TlPa(BO3)2 in C2/c by DFT (r2SCAN) => energy above hull 42 meV/atom, cohesive energy 6.55 eV/atom, density 6.17 g/cm³, formation energy with spin-orbit coupling -2.751 eV/atom
URuH6 in R-3m by DFT (r2SCAN) => electron mass (in the ab plane) 3.8 m_e, electron mass (along c) 3.8 m_e
trigonal HfZrSe2Te2 in P3m1, no. 156 by rev-vdW-DF2 (remark: doubtful) => density of states within about 0.4 eV of the Fermi level 0.275 states/eV per atom
glassy Sb10Te21Se69 by r2SCAN+rVV10 (remark: a learned potential made the glass) => harmonic heat capacity (100 K) 0.206 J/(g K), harmonic heat capacity (150 K) 0.235 J/(g K), harmonic heat capacity (200 K) 0.247 J/(g K), harmonic heat capacity (250 K) 0.254 J/(g K), harmonic heat capacity (300 K) 0.258 J/(g K), harmonic heat capacity (400 K) 0.262 J/(g K)
monoclinic PdCu2Ga2 in C2/m, no. 12 by DFT (r2SCAN) => mean Bader basin volume (Pd) 17.0 Å³, mean Bader basin volume (Cu) 12.1 Å³, mean Bader basin volume (Ga) 13.0 Å³
Sr2ScSb2 in Ibam by r2SCAN+rVV10 => nearest neighbours (Sc–Sb) 2.89 Å, nearest neighbours (Sr–Sb) 3.32 Å
rhombohedral Rb2K2CdAs2 in R-3m, no. 166 by r2SCAN+rVV10 => electron density of states mass 0.26 m_e, effective density of conduction states at 300 K 3.4e+18 per cm³, distance to the next conduction band 1.96 eV, hole mass 2.6 m_e, hole density of states mass 5.9 m_e, effective density of valence states at 300 K 3.6e+20 per cm³
orthorhombic ZnGeO3 in Pnma, no. 62, electrons as charge carriers by HSE06+SOC => Seebeck coefficient at 900 K (doping 1e+18 per cm³) -468 μV/K, Seebeck coefficient at 900 K (doping 1e+19 per cm³) -273 μV/K, Seebeck coefficient at 900 K (doping 1e+20 per cm³) -108 μV/K
YTcRu in Ima2 by DFT (r2SCAN) => density 8.81 g/cm³, cohesive energy 5.81 eV/atom, states at Fermi level 0.813 per eV per atom
rhombohedral Mo2SiO5 in R-3c, no. 167 by DFT (r2SCAN) => formation energy -2.28 eV/atom
monoclinic C4H12CuN2O4 in P21/c, no. 14 by SevenNet-0+D3(BJ) (machine-learned potential) => volume 8.5 Å³/atom; vs measured: volume = 8.71 Å³/atom (295 K, diffraction)
orthorhombic MgAu2(SO4)4 in Fdd2, no. 43 by DFT (r2SCAN) (remark: signs depend on the cell's orientation) => electrons' part of the Pockels coefficient (r13) -0.52 pm/V, electrons' part of the Pockels coefficient (r33) -0.35 pm/V, electrons' part of the Pockels coefficient (r51) -0.55 pm/V, electrons' part of the Pockels coefficient (r23) -0.06 pm/V, electrons' part of the Pockels coefficient (r42) -0.04 pm/V
monoclinic SrSn(PO4)2 in C2/c, no. 15, point defect Sn_Sr by r2SCAN with HSE06 band edges (remark: further charges may be stable) => unpaired electrons (charge +2) 0.00, unpaired electrons (charge +1) 1, unpaired electrons (charge 0) 0.00
Ag2ZrCl6 in R-3, +2% biaxial strain in the (0001) plane by r2SCAN+rVV10 => calculated band gap 2.95 eV
hexagonal MoBr3 in P63/mcm, no. 193, at a temperature of 600 K by r2SCAN+U+rVV10 => median free path (heat carriers) 6.9 nm, median speed (heat carriers) 2.3 km/s, median lifetime (heat carriers) 3.1 ps
Hf2CrPd in P4/mmm by DFT (r2SCAN) => log moment slope with log volume 6.02, hydrostatic bulk modulus 126 GPa
4H(a)-TaSe2, (0001) plane strained biaxially by -2% by rVV10 (remark: without LO-TO splitting) => highest zone-center phonon frequency 262 cm-1
tetragonal YbAtF in P4/nmm, no. 129 by r2SCAN+rVV10 => formation energy -2.80 eV/atom
tetragonal Hf2IrN2 in I4/mmm, no. 139 by DFT (r2SCAN) => lowest plasmon 16.65 eV, interband onset 0.36 eV, sunlight absorbed by an opaque piece 53 %, daylight through a 10 nm film 55 %
Ba4Zn2Al3 in C2/m by DFT (r2SCAN) => hydrostatic bulk modulus 23.5 GPa
tetragonal MgZr2In2 in P4/mbm, no. 127 by DFT (r2SCAN) => unscreened plasma energy of free electrons 2.04 eV, lowest plasmon 13.59 eV, plasmonic quality −ε1/ε2 at 633 nm 0.07, sunlight absorbed by an opaque piece 46 %, daylight through a 10 nm film 30 %, width of hyperbolic range 0.00 eV
tetragonal Sr2BeN2 in I4/mmm, no. 139, (001) surface by DFT (r2SCAN) => surface energy 0.80 J/m2
Bi2Te3 in P-3m1 by HSE06+SOC => undoped conductivity over relaxation time (a, 300 K) 0.48 ×10¹⁸ per Ω m s, undoped conductivity over relaxation time (a, 600 K) 3.2 ×10¹⁸ per Ω m s, undoped conductivity over relaxation time (a, 900 K) 6.9 ×10¹⁸ per Ω m s, undoped conductivity over relaxation time (c, 300 K) 0.085 ×10¹⁸ per Ω m s, undoped conductivity over relaxation time (c, 600 K) 0.51 ×10¹⁸ per Ω m s, undoped conductivity over relaxation time (c, 900 K) 1.1 ×10¹⁸ per Ω m s
tetragonal Rb2HfBrCl5 in I4mm, no. 107 by r2SCAN+SOC => valence spin splitting 0.00 meV, conduction split off energy 0.28 eV, conduction spin splitting 0.00 meV
hexagonal Mg3CuAl3Si2 in P-62m, no. 189 by DFT (PBEsol) => elastic constant C33 140.1 GPa, elastic constant C44 43.02 GPa, Poisson's ratio (Hill average) 0.257, longitudinal speed of sound in a polycrystal 6.859 km/s, transverse speed of sound in a polycrystal 3.924 km/s, elastic Debye temperature 507.0 K
tetragonal BiZnO2F in P4mm, no. 99 by r2SCAN+SOC => undoped Seebeck coefficient (900 K) -306 μV/K
CaFeGe in P4/nmm, double counting: fixed, bands: r2scan, kelvin: 600 by r2SCAN+DMFT at 600 K with a fixed double counting, paramagnetic => paramagnet's gap by DMFT 0.0 eV, paramagnet's largest lasting local moment along one axis by DMFT 1.41 μB, largest instantaneous local moment along one axis by DMFT 2.20 μB
pyrite-type PtO2 by DFT (r2SCAN) => bulk modulus 289 GPa; vs measured: bulk modulus = 314 GPa
hexagonal BP in P-6m2, no. 187 by MS2 => density of states within about 0.2 eV of the Fermi level 0.283 states/eV per atom, mean Fermi velocity 14.93 10⁵ m/s, energy relative to the zinc blende structure 1547 meV/atom
orthorhombic Ti6IrGa5 in Immm, no. 71 by DFT (r2SCAN) => resistivity times mean free path along worst axis 36.7 ×10⁻¹⁶ Ω m²
PtGaSn in F-43m by DFT (r2SCAN) (remark: metallic, and in good metals electrons carry most of the heat) => bulk over shear modulus 4.18, longitudinal sound speed 3.83 km/s, transverse sound speed 1.63 km/s, mean sound speed 1.84 km/s, Debye temperature 202 K, minimum lattice thermal conductivity 0.54 W/(m K)
tetragonal Co2AlSi in P4/mmm, no. 123 by DFT (r2SCAN) => net magnetic moment 0.31 μB/atom